Calculated properties

formula, space group, case, method, remark, result, measured
V2Te3, C2/m, -, r2SCAN+rVV10, -, hole density of states mass 1.5 m_e; effective density of valence states at 300 K 4.4e+19 per cm³; distance to the next valence band of its spin 0.09 eV, -
Ag2In2Te3S, C2, "(20-1) surface, ending in Ag over S, from the bulk band edges", hybrid DFT (HSE06), -, surface ionization energy 5.69 eV, -
PtIrVNb, Pmmm, -, DFT (r2SCAN), -, colour CIELAB (L*) 82; colour CIELAB (a*) -2; colour CIELAB (b*) 2; colour CIELAB (C*) 3, -
InCdRh2, Fm-3m, -, DFT (r2SCAN), -, plasma frequency 5.32 eV; rms Fermi velocity 6.92 ×10⁵ m/s; resistivity times mean free path 13.7 ×10⁻¹⁶ Ω m², -
InNbO4 (110)/NaBr (110) interface, -, -, r2SCAN+rVV10, -, work of separation 0.491 J/m²; shortest distance across 2.21 Å; interface dipole 0.397 eV, -
AlZn4Ti5, P4/mmm, -, DFT (LDA), -, density of states within about 0.2 eV of the Fermi level 1.120 states/eV per atom; largest spin moment on one atom 0.000 μB, -
Ti8MnGa2, Immm, -, DFT (r2SCAN), -, bulk modulus 107 GPa, -
In2O5P, C2/m, -, AFQMC on the volume (with the RPA's size correction), -, volume by AFQMC 12.80 Å³ per atom; correction by AFQMC to the volume -1.3 %; bulk modulus by AFQMC 113 GPa, In2O5P (P-1): volume = 12.28 Å³/atom (diffraction)
AlPd2La, R-3m, -, DFT-PBEsol, without LO-TO splitting, top optical phonon 297 cm-1, -
amorphous Si55B45 oxynitride with 10% N, -, -, r2SCAN+rVV10, a learned potential made the glass, harmonic heat capacity (500 K) 1.06 J/(g K); harmonic heat capacity (600 K) 1.14 J/(g K), -
Mg3GeN3(0001) surface, R-3, -, DFT (r2SCAN), -, surface energy 1.19 J/m2, -
Ir7Ta, Fm-3m, "neutral H interstitial, cell size N_atoms = 32", r2SCAN+SOC, -, density of states within about 0.4 eV of the Fermi level 0.691 states/eV per atom, -
Fe3Si4O12, P-1, -, r2SCAN+U+rVV10, -, energy of formation -2.53 eV/atom, -
zinc-blende magnesium selenide, -, electrons, HSE06 with spin–orbit coupling, -, Seebeck coefficient at 900 K (doping 1e+18 per cm³) -437 μV/K; Seebeck coefficient at 900 K (doping 1e+19 per cm³) -245 μV/K; Seebeck coefficient at 900 K (doping 1e+20 per cm³) -95 μV/K, -
PtBaAs, P213, electrons, r2SCAN with spin–orbit coupling, "The undoped crystal's own electrons and holes change the coefficient by 10 μV/K or more up to 10²¹ per cm³ at 300 K, up to 10²¹ at 600 K and up to 10²¹ at 900 K, and the second set's often at heavier doping and lower temperature too. Those values, of which some even have their sign reversed, hang on the overlap, and on giving electrons and holes the same relaxation time. r2SCAN can close a real gap. HSE06 gives these bands no gap", highest power factor over relaxation time (300 K) 3.3 ×10¹⁰ W/(m K² s); highest power factor over relaxation time (600 K) 5.2 ×10¹⁰ W/(m K² s); highest power factor over relaxation time (900 K) 5.5 ×10¹⁰ W/(m K² s), -
Co20Mn3B6, Fm-3m, 300 K, DFT (r2SCAN), "metallic, and in good metals electrons carry most of the heat; the lattice part leaves out scattering by electrons, so may be too high", electronic thermal conductivity by Wiedemann Franz at 300 K (PBEsol) 5.2 W/(m K); lattice thermal conductivity 8.1 W/(m K); isotopically pure lattice thermal conductivity 8.1 W/(m K); lattice thermal conductivity in 100 nm grains 5.4 W/(m K); lattice thermal diffusivity 2.2 mm²/s; isochoric heat capacity 3.60 MJ/(m³ K); heat capacity weighted anharmonic linewidth percent of frequency 0.96, -